Simulation summary

SrGeS₂ (P2₁/m, #11), compare: mixture by PBE → band-gap energy calculated with the Perdew–Burke–Ernzerhof functional 0.38 eV
La₃Mg₄Ag₂ (P6̄, #174) by PBE → volume per atom 27.5 Å³ per atom
PbFBr (P4/nmm, #129) by PBE → volume per atom 23.7 Å³ per atom [measured: volume = 22.10 Å³/atom (diffraction)]
KMnO₄ (R3̄m, #166) by r²SCAN → density 2.45 g cm⁻³, cohesive energy of the solid 4.06 eV/atom [measured: KMnO4 (Pnma): density = 2.703 g/cm³ (293 K), cohesive energy = 2203.8 kJ/mol (298 K)]
RbSbSe₃ (C2/m, #12) by optB86b-vdW → volume per atom 36.6 Å³ per atom
ordered Na₀.₇₅Li₀.₂₅I (Pm3̄m, #221) by rSCAN (remark: doubtful: the cell and its end members may not have kept one structure) → energy relative to the composition-weighted average of NaI and LiI in their Fm3̄m forms 12.98 meV/atom
Ba₄IrPt₃ (101̄0) surface (P3̄m1, #164) by r²SCAN → γ_surf 0.61 J m⁻²
delafossite CuScO2 (R-3m) by r²SCAN+rVV10 → ε(0) 12.2